{"compound": "ordered Hf₀.₅Zr₀.₅S₂", "space_group": "P2/m", "method": "DFT-LDA", "computed band-gap energy [eV]": 0.7}
{"compound": "Bi3SbTe6", "space_group": "R-3m", "method": "HSE06 hybrid DFT", "computed band-gap energy [eV]": 0.7}
{"compound": "Ti-V-Mo compound TiV₅Mo₂", "space_group": "I4/mmm", "method": "GGA-PBEsol", "computed band-gap energy [eV]": 0.0}
{"compound": "Tl2HfCl4F2", "space_group": "C2/m", "method": "HSE06 hybrid DFT", "computed band-gap energy [eV]": 5.0}
{"compound": "Al₄Si₃O₁₂", "space_group": "I4̄2d", "method": "HSE06 hybrid DFT", "computed band-gap energy [eV]": 7.5}
{"compound": "tantalum niobium oxide TaNb₂O₆", "space_group": "P4₂/mnm", "method": "HSE06 hybrid DFT", "computed band-gap energy [eV]": 0.0}
{"compound": "BaPt2CuAgAu", "space_group": "Cccm", "system": "1 + 1 superlattice", "method": "GGA-PBEsol", "computed band-gap energy [eV]": 0.0}
{"compound": "Ba2PaAmO6", "space_group": "R-3m", "method": "HSE06 hybrid DFT", "computed band-gap energy [eV]": 3.1}
{"compound": "GaAlBAs₃", "space_group": "Cm", "method": "M06-SX", "computed band-gap energy [eV]": 1.4}
{"compound": "Be₂Ge₂Sb₃P", "space_group": "C2", "method": "HSE06 hybrid DFT", "computed band-gap energy [eV]": 0.6}
{"compound": "AlPS₂TeSe", "space_group": "P1", "system": "(1+1) SL", "method": "DFT-LDA", "computed band-gap energy [eV]": 1.1}
{"compound": "Ag3Tl2BiO6", "space_group": "C2/m", "method": "GGA-PBEsol", "computed band-gap energy [eV]": 1.1}
{"compound": "lithium plutonium fluoride LiPuF₆", "space_group": "R3̄", "method": "HSE06 hybrid DFT", "computed band-gap energy [eV]": 3.8}
{"compound": "lead yttrium oxide PbY₂O₂", "space_group": "I4/mmm", "method": "HSE06 hybrid DFT", "computed band-gap energy [eV]": 0.0}
{"compound": "Co₃Ti₃Te₂O₁₆", "space_group": "Cm", "method": "r2SCAN+U", "computed band-gap energy [eV]": 0.6}
{"compound": "lanthanum cobalt gallium oxide La₂CoGaO₆", "space_group": "R3̄", "method": "HSE06 hybrid DFT", "computed band-gap energy [eV]": 3.7}
{"compound": "Mg-Pd-Ga compound MgPd₃Ga₂", "space_group": "P3̄m1", "method": "r2SCAN meta-GGA", "computed band-gap energy [eV]": 0.0}
{"compound": "La-Au-Zn-Ga compound LaAuZn₂Ga", "space_group": "I4mm", "method": "HSE06 hybrid DFT", "computed band-gap energy [eV]": 0.0}
{"compound": "Sr-Au-Ga compound SrAu₂Ga₂", "space_group": "Fddd", "system": "at the lattice parameters of SrRh₂Ga₂", "method": "HSE06 hybrid DFT", "computed band-gap energy [eV]": 0.0}
{"compound": "NpP₂IO₈", "space_group": "P1̄", "method": "HSE06 hybrid DFT", "computed band-gap energy [eV]": 0.1}
{"compound": "C₁₀H₈BrN₃O₂", "space_group": "P2₁/m", "system": "under biaxial strain of +2% in the (001) plane", "method": "HSE06+D3(BJ)", "computed band-gap energy [eV]": 3.4}
{"compound": "perovskite cadmium metastannate", "method": "HSE06 hybrid DFT", "computed band-gap energy [eV]": 2.6, "measured": "band gap 3.0 eV (powder)"}
{"compound": "strontium bismuth oxide SrBi₂O₆", "space_group": "P3̄1m", "method": "r2SCAN+rVV10", "computed band-gap energy [eV]": 1.8, "measured": "optical gap 2.0 eV (diffuse reflectance)"}
{"compound": "sodium lithium telluride NaLiTe", "space_group": "Pnma", "method": "EV93", "computed band-gap energy [eV]": 2.9}